NaTlS2 (R-3m) by r²SCAN+rVV10 -> hole mass (harmonic mean over directions) 0.782 m_e
hexagonal Ir₃USi₂ (P6/mmm, hexagonal) by PBE -> density 14.67 g/cm³, energy above competing phases 77 meV/atom, cohesive energy 6.89 eV/atom, states at Fermi level 0.96 per eV per atom
tetragonal Pb₂InTl (P4/mmm, tetragonal) by PBEsol with the coupling to phonons -> Sommerfeld coefficient γ 9.25 mJ/(mol K²)
orthorhombic Rh₂LaCaP₂ (Imm2, orthorhombic) by PBEsol -> logarithmic mean energy of the phonons that couple 10.8 meV, London penetration depth without defects 89 nm, coherence length without defects 32 nm, spread of the superconducting gap over the Fermi surface 24 %, product of λ and the phonons' mean square energy 253 meV²
Hf3Zr3N8 (R-3m) by PET-OMat-S (machine-learned potential) -> shear modulus (Hill average) 72.16 GPa, Young's modulus (Hill average) 193.2 GPa, highest zone-centre vibration of the computed cell 772.3 cm⁻¹, energy of mixing from Hf3N4 and Zr3N4 in the Fd-3m structure -10.34 meV/atom, Poisson's ratio (Hill average) 0.339, longitudinal speed of sound in a polycrystal 6.048 km/s
rhombohedral ordered Sr₀.₅Ca₀.₅PSe₃ (R3, rhombohedral) by HSE06 -> theoretical band gap 3.37 eV
tetragonal MoHfLi₂O₄ (I4̄m2, tetragonal) by r2SCAN -> density 7.59 g/cm³, energy above competing phases 258 meV/atom, cohesive energy 5.73 eV/atom, states at Fermi level 0.15 per eV per atom
α-tin(II) sulfide (Pnma, orthorhombic) by r²SCAN+rVV10 -> density 5.12 g/cm³, energy above competing phases 11 meV/atom, cohesive energy 3.78 eV/atom [lab value: density 5.22 g/cm³ (herzenbergite), cohesive energy 3.53 eV per atom (heats of formation)]
tetragonal nickel orthotitanate (I4/mmm, tetragonal) by r²SCAN+U -> density 5.45 g/cm³, energy above competing phases 120 meV/atom
EuNbO4 (I41/a) by HSE06 -> theoretical least direct gap 3.44 eV, density 6.66 g/cm³ [lab value: EuNbO4 (monoclinic fergusonite, C2/c): band gap 4.73 eV (powder, UV-vis diffuse reflectance)]
low-temperature Ir₂LaSi₂ by MACE-MPA-0 (machine-learned potential) -> volume 17.8 Å³/atom [lab value: volume 17.18 Å³/atom (diffraction)]
orthorhombic SrSiAsP (I2₁2₁2₁, orthorhombic) by r²SCAN+rVV10 -> density 3.85 g/cm³, energy above competing phases 29 meV/atom, cohesive energy 4.13 eV/atom